Simulation summary

- delta-AuSn (space group P63/mmc): optB86b-vdW lattice constant a 4.365 Å, lattice constant c 5.633 Å [expt.: a = 4.323, c = 5.517 Å (δ)]
- orthorhombic C$_3$H$_5$N$_3$O$_8$ (space group No. 36), 2 GPa: r²SCAN+D3(BJ) lattice constant a 13.72 Å, lattice constant b 9.102 Å, lattice constant c 5.515 Å, density 2.035 g/cm³, mean distance to the nearest neighbour 1.176 Å, shortest distance from C to its first shell of neighbours 1.084 Å [expt.: C3H5N3O8 (Cmc21): a = 14.046, b = 9.607, c = 5.903 Å (293 K, diffraction, on the paper's own axes)]